Computed values

| Compound | Space group | System | Theory | Remark | Result | measured |
|---|---|---|---|---|---|---|
| V6AlZn | Amm2 | - | PET-OMat-S (machine-learned potential) | - | lowest optical phonon at the zone centre (negative if imaginary) 81.35 cm⁻¹ | - |
| In3GaAs4 | P-4m2 | (110) biaxial strain, ε = +1.5% | PBEsol | - | energy relative to the unstrained cell 2.744 meV/atom; mean in-plane stress, positive in tension 1.121 GPa | - |
| CaMg2TeO6 | R3 | - | r2SCAN | - | mean on site force constant (Ca) 166 N/m; mean on site force constant (Mg) 162 N/m; mean on site force constant (Te) 760 N/m; mean on site force constant (O) 226 N/m | - |
| SrCrF4 | C2/c | - | r2SCAN+U | - | Curie temperature 8.0 K; mean field temperature 13 K; Curie Weiss temperature 13 K; magnon bandwidth 3.3 meV; spin wave stiffness 4.1 meV Å²; exchange stiffness 0.07 pJ/m | - |
| SO3(1 0 -1) surface | P2_1/c | outermost layer 2 O, subsurface S, from the bulk band edges | r2SCAN+rVV10 | - | surface ionization energy 9.6 eV | - |
| Ba2LaAl2P4 | C2/m | - | r2SCAN+rVV10 | - | energy of formation -1.2 eV per atom | - |
| Sr5Pt6Ga6(2 1 1) surface | Im-3m | - | r2SCAN | - | work function 3.2 eV | - |
| Ni14PtGe | Amm2 | - | r2SCAN | - | calculated band gap with spin-orbit coupling 0.00 eV | - |
| a-(Si0.89Ge0.11)O2 | - | - | r2SCAN+rVV10 | a learned potential made the glass | electronic dielectric constant 2.20; static dielectric constant 4.04 | - |
| NbCrB4 | Immm | - | r2SCAN | - | mean Bader basin volume (Nb) 11.1 Å³; mean Bader basin volume (Cr) 8.9 Å³; mean Bader basin volume (B) 8.1 Å³ | - |
| Li3Al2 | R-3m | - | r2SCAN+D4 | - | lattice constant a 4.438 Å; lattice constant c 14.090 Å | a = 4.508, c = 14.259 Å |
| V3Ga | P6_3/mmc | keeping the V3Sn lattice | HSE06 | - | calculated band gap 0.0 eV | unstrained V3Ga (Pm-3n): band gap = 0 eV (a metal, no gap) |
| AuAlS2 | P2/c | - | r2SCAN+SOC | - | valence spin splitting 0.00 meV; valence spin splitting coefficient α 0.00 eV Å; conduction spin splitting 0.00 meV; conduction spin splitting coefficient α 0.00 eV Å | - |
| Sc2TiRh3 | Cmmm | - | r2SCAN | - | interband ε2 (3 eV) 13; interband ε2 (5 eV) 13 | - |
| Ba2NiTeO6 | Fm-3m | - | r2SCAN+U | - | nearest neighbours (Te–O) 1.94 Å; nearest neighbours (Ni–O) 2.12 Å; nearest neighbours (Ba–O) 2.87 Å | - |
| Al4SnTe7 | Pmn21 | - | r2SCAN+rVV10 | - | mean Bader basin volume (Al) 8.5 Å³; mean Bader basin volume (Sn) 36.3 Å³; mean Bader basin volume (Te) 47.7 Å³ | - |
| MgGa2S4 | P-42m | - | HSE06 | - | calculated band gap 3.2 eV | - |
| CuMn2V3(PO4)6 | P1 | - | HSE06 | - | calculated band gap 2.4 eV | - |
| MoCoP2 | Pnma | - | r2SCAN | - | field gradient Vzz (Mo) 3.58 ×10²¹ V/m²; field gradient's asymmetry (Mo) 1; quadrupole coupling size (Mo) 1.90 MHz; highest NQR line (Mo) 0.503 MHz; field gradient Vzz (Co) -1.57 ×10²¹ V/m²; field gradient's asymmetry (Co) 0.48 | - |
| amorphous Al2O3 | - | As on Al's site, mean over sites | HSE06 | this method failed its lab check; a learned potential made the glass | transition level above valence band (+2/+1) 2.53 eV; transition level below conduction band (+2/+1) 2.93 eV; transition level above valence band (+1/0) 1.82 eV; transition level below conduction band (+1/0) 3.65 eV; transition level above valence band (0/-1) 4.62 eV; transition level below conduction band (0/-1) 0.85 eV | - |
| Sb2Se3 | R-3c | - | r2SCAN+rVV10 | has imaginary modes; may be too low, without LO-TO splitting | highest phonon frequency 204 cm-1 | - |
| ZnInGaO4 | R3m | zirconium replacing zinc | HSE06 | further charges may be stable | transition level above valence band (+2/+1) 2.92 eV; transition level below conduction band (+2/+1) 0.11 eV; transition level above valence band (+1/0) 3.00 eV; transition level below conduction band (+1/0) 0.03 eV | - |
| TaPd2Au6 | C2/m | - | r2SCAN | - | unscreened plasma energy of free electrons 3.75 eV; least unscreened plasma energy over polarisations 3.53 eV; sunlight absorbed by an opaque piece 40 %; daylight through a 10 nm film 14 %; width of hyperbolic range 0.00 eV; mean interband ε2 from 800 to 2500 nm 35 | - |
| a-(Zr0.39Te0.61)O2 | - | - | r2SCAN+rVV10 | a learned potential made the glass | harmonic heat capacity (100 K) 0.183 J/(g K); harmonic heat capacity (150 K) 0.262 J/(g K); harmonic heat capacity (200 K) 0.321 J/(g K); harmonic heat capacity (250 K) 0.365 J/(g K); harmonic heat capacity (300 K) 0.397 J/(g K); harmonic heat capacity (400 K) 0.439 J/(g K) | - |
| LiMn2Cr3O8 | R3m | - | HSE06 | - | sizes of the largest moments within atomic spheres (Mn) 3.98 μB; sizes of the largest moments within atomic spheres (Cr) 2.44 μB | - |
| NdMnSbO | P4/nmm | for T = 300 K | r2SCAN | - | frequency below which heat is carried in 100 nm grains (50%) 75 cm-1; frequency below which heat is carried in 100 nm grains (90%) 341 cm-1 | - |
| LaSc5Ag4 | P4/mmm | - | r2SCAN | - | bulk modulus 66 GPa | - |
| a-Sc2O3 | - | oxygen self-interstitial, site-to-site average | HSE06 | this method failed its lab check; a learned potential made the glass | effective correlation energy U (charge 0) 1.48 eV; effective correlation energy U (charge -1) -0.95 eV | - |
| W3Al4Ge2 | C2 | - | r2SCAN | - | elastic constant (C11) 361 GPa; elastic constant (C12) 85.4 GPa; elastic constant (C13) 93.8 GPa; elastic constant (C22) 351 GPa; elastic constant (C23) 78.9 GPa; elastic constant (C33) 430 GPa | - |
| ZnGa4As4S | R3m | - | r2SCAN+rVV10 | - | shear modulus 45 GPa; Young's modulus 113 GPa | - |
| K2Cr2TiSe6 | C2/m | - | r2SCAN+rVV10 | - | effective density of valence states at 300 K 4.4e+19 per cm³; distance to the next valence band of its spin 0.00 eV; distance to the valence top of the other spin 0.07 eV | - |
| Fe5Co3 | Immm | - | r2SCAN | - | colour CIELAB (L*) 77; colour CIELAB (a*) 2; colour CIELAB (b*) 1; colour CIELAB (C*) 2 | - |